First-principles data

Q: What does r2SCAN give for W$_{2}$Fe$_{5}$Al$_{3}$ in R$\bar{3}$m, rhombohedral?
A: The net spin moment is 0.13 μ_B/atom.

Q: What does PBEsol give for LiAg in P4/mmm?
A: The volume per atom is 15.0 Å³ per atom.
When LiAg (Pm-3m) is measured, the volume is 15.90 Å³/atom (diffraction).